Simulation summary

When BaTaNbO₆ (barium tantalum niobium oxide) (space group P312) is calculated with GGA-PBE, the mass density is 5.86 g/cm^3, the E_hull (compound itself excluded from the hull) is -3 meV per atom and the E_coh per atom is 6.91 eV atom⁻¹.
We ran r²SCAN on ScCoH4 (space group Cmcm) and found that its mass density is 4.17 g/cm^3, its E_coh per atom is 3.44 eV atom⁻¹ and its density of states at the Fermi energy is 0.29 per eV per atom.
We ran r²SCAN+rVV10 on Ac₃O₃I₂Cl (space group P2₁/m) (no spin) and found that its modulus of rigidity is 23.9 GPa and its Young's modulus is 57.8 GPa.
We ran GGA-PBEsol on AlAs (aluminum arsenide) (+1.6% uniaxial strain along [001]) and found that its average volume per atom is 23.0 Å^3/atom. Measurements on unstrained AlAs (F-43m) find a volume of 22.67 Å³/atom (diffraction).
When HfNiGe (hafnium nickel germanide) (space group F4̄3m) is calculated with r²SCAN, the lowest ω_opt(Γ) (< 0 if imaginary) is 198.9 cm^-1.
We ran r²SCAN on YCu₃Co₄O₁₂ (yttrium copper cobalt oxide) (space group Im3̄) and found that its average volume per atom is 8.9 Å^3/atom.
We ran r²SCAN on BaMn3S4 (space group P2) and found that its formation energy per atom is -1.41 eV atom⁻¹.
We ran r²SCAN+U on BiMn2O6 (space group C2/m) (remark: the magnetic order is undecided) and found that its maximum local magnetic moment is 2.57 μ_B, its magnetic polarization J is 0.64 T, its absolute spin polarisation at the Fermi level is 17 % and its energy of the lowest non-ferromagnetic order relative to the ferromagnetic state is 0.0 meV per magnetic atom.
When Y3Mg4Ru2 (space group I4/mmm) is calculated with GGA-PBEsol, the formation energy per atom is -0.18 eV atom⁻¹.
When diamond (C) (+2% biaxial strain in the (001) plane, other dimensions held) is calculated with DFT-LDA, the directionally averaged hole effective mass (harmonic mean) is 0.335 m0, the strain energy per atom is 16.12 meV per atom and the average in-plane normal stress (+ tensile, − compressive) is 23.06 GPa. Experimentally, unstrained C (diamond, Fd-3m) has a hole mass of 1.1 m_e (300 K).
When HgZn₃Te₄ (mercury zinc telluride) (space group P3m1) is calculated with GLLB-SC, the directionally averaged hole effective mass (harmonic mean) is 0.190 m0.
We ran GGA-PBEsol on Sc₂InN₃ (scandium indium nitride) (space group P3̄m1) and found that its lowest ω_opt(Γ) (< 0 if imaginary) is 119.5 cm^-1, its average high-frequency dielectric constant is 9.550, its isotropic average of the lattice thermal conductivity tensor at room temperature is 11.97 W/m-K, its phonon thermal conductivity κ_ph in the plane normal to c at room temperature is 13.54 W/m-K, its lattice thermal conductivity in the c direction at room temperature is 8.825 W/m-K and its isotropic average of the lattice thermal conductivity tensor at room temperature in the absence of isotopic disorder is 11.98 W/m-K.